Calculated properties

Ca vacancy in CaSi2O5 (P-1) (site 2i at 0.32 0.96 0.32, in the growth that favours it most) was studied in r2SCAN with HSE06 band edges, where its formation energy (charge +2, Fermi level at VBM) equals 4.34 eV, its formation energy (charge 0, Fermi level at VBM) equals 4.85 eV, its formation energy (charge -1, Fermi level at VBM) equals 5.49 eV and its formation energy (charge -2, Fermi level at VBM) equals 7.19 eV.
Within DFT (r2SCAN), lanthanum dicarbide (C2/c, No. 15) is found to have a σ_abs/V for a small spherical nanoparticle in water at λ = 400–700 nm of 50 μm²/μm³ and a σ_abs/V for a small spherical nanoparticle in water at λ = 700–1350 nm of 6.8 μm²/μm³.
MnZnCl2 (C2/m) was studied in DFT (r2SCAN), where its mean atomic volume equals 26.9 A^3/atom.
Within HISS, cubic boron arsenide (at the r²SCAN equilibrium geometry) is found to have a computed energy band gap of 2.16 eV. When it is measured, the band gap is 1.82 eV (cubic (zinc blende), single crystal, 300 K, UV-visible absorption).